Formula & Symmetry & System & Theory & Result & expt. \\
\hline
AlB2-type YB2 & P6/mmm & at 4 GPa & PBEsol & unit-cell parameter a 3.249 angstrom; lattice parameter c 3.794 angstrom; ρ$_{calc}$ 5.292 g/cc; average nearest-neighbor distance 2.140 angstrom; shortest bond length from B to its first coordination sphere 1.876 angstrom; maximum distance from B to its first-shell neighbors 1.876 angstrom & YB2 (AlB2 type, P6/mmm) at ambient pressure: a = 3.3 Å, density 5.07 g/cm³ (X-ray density) \\
orthorhombic GeO$_8$Si$_3$ & Cmmm & point defect $\mathrm{Bi_{Si}}$ (site 2 of 2), 1 in 6 & r2SCAN & unit-cell parameter a 6.046 angstrom; unit-cell parameter b 7.382 angstrom; lattice parameter c 5.379 angstrom; average distance from the dopant site to its 6 nearest neighbors 2.283 angstrom; volumetric strain based on volume per atom 22.48 % & - \\
tetragonal barium peroxide & - & -2.4% biaxial strain in the (001) plane & PBEsol & unit-cell parameter a 3.683 angstrom; lattice parameter c 6.838 angstrom; ρ$_{calc}$ 6.063 g/cc; average nearest-neighbor distance 1.880 angstrom; maximum distance from Ba to its first-shell neighbors 2.707 angstrom; lattice strain perpendicular to the (001) planes 1.272 % & unstrained BaO2 (tetragonal, I4/mmm): a = 5.351 Å, density 5.43 g/cm³ \\
rhombohedral Ga$_4$Li$_2$PtRh & R$\bar{3}$m & - & PBE & unit-cell parameter a 4.334 angstrom; lattice parameter c 21.31 angstrom; ρ$_{calc}$ 8.492 g/cc; average nearest-neighbor distance 2.631 angstrom; minimum distance between any two atoms 2.615 angstrom & - \\
Fe2Si3 & P-4c2 & +1.5% biaxial strain in the (001) plane & PBEsol & unit-cell parameter a 5.354 angstrom; lattice parameter c 8.288 angstrom; ρ$_{calc}$ 5.478 g/cc; average nearest-neighbor distance 2.214 angstrom; shortest bond length from Si to its first coordination sphere 2.198 angstrom; maximum distance from Si to its first-shell neighbors 2.459 angstrom & - \\
D022 TaAl3 & I4/mmm & - & PBEsol & unit-cell parameter a 3.830 angstrom; lattice parameter c 8.504 angstrom; ρ$_{calc}$ 6.971 g/cc; average nearest-neighbor distance 2.709 angstrom & a = 3.842, c = 8.553 Å (diffraction), density 7.02 g/cm³ (given as specific gravity) \\
trigonal AsCa$_2$Cl & P3m1 & under +1.5% of biaxial strain in the (0001) plane (on the ordered crystal's own axes) & PBEsol & unit-cell parameter a 4.377 angstrom; lattice parameter c 7.151 angstrom & - \\
triclinic As$_2$BiO$_{10}$Sb & P$\bar{1}$ & - & PBE & unit-cell parameter a 5.554 angstrom; unit-cell parameter b 5.767 angstrom; lattice parameter c 7.404 angstrom & - \\
tetragonal lead titanate & P4mm & -3% biaxial strain in the (001) plane & PBEsol & unit-cell parameter a 3.746 angstrom; ρ$_{calc}$ 7.669 g/cc; average nearest-neighbor distance 1.971 angstrom; maximum distance from O to its first-shell neighbors 1.946 angstrom & unstrained PbTiO3 (P4mm): density 7.9 g/cm³ (single crystal); unstrained PbTiO3 (tetragonal perovskite type, P4mm): a = 3.896, c = 4.136 Å \\
half-Heusler AuScSn & F$\bar{4}$3m & - & PBEsol & unit-cell parameter a 6.419 angstrom; ρ$_{calc}$ 9.055 g/cc; average nearest-neighbor distance 2.780 angstrom & a = 6.422 Å (MgAgAs type, X-ray powder diffraction) \\
half-Heusler LiCdAs & F-43m & - & PBEsol & unit-cell parameter a 6.240 angstrom; ρ$_{calc}$ 5.310 g/cc; average nearest-neighbor distance 2.702 angstrom; mean interatomic distance between cadmium and its 4 nearest neighbouring atoms 2.702 angstrom & - \\
delafossite AgInO2 & R-3m & at 10 GPa & PBEsol & unit-cell parameter a 3.180 angstrom; lattice parameter c 18.67 angstrom; ρ$_{calc}$ 7.756 g/cc; average nearest-neighbor distance 2.049 angstrom; shortest bond length from Ag to its first coordination sphere 2.020 angstrom; maximum distance from Ag to its first-shell neighbors 2.020 angstrom & AgInO2 (3-layer polytype, R-3m) at ambient pressure: a = 3.277, c = 18.887 Å (powder XRD) \\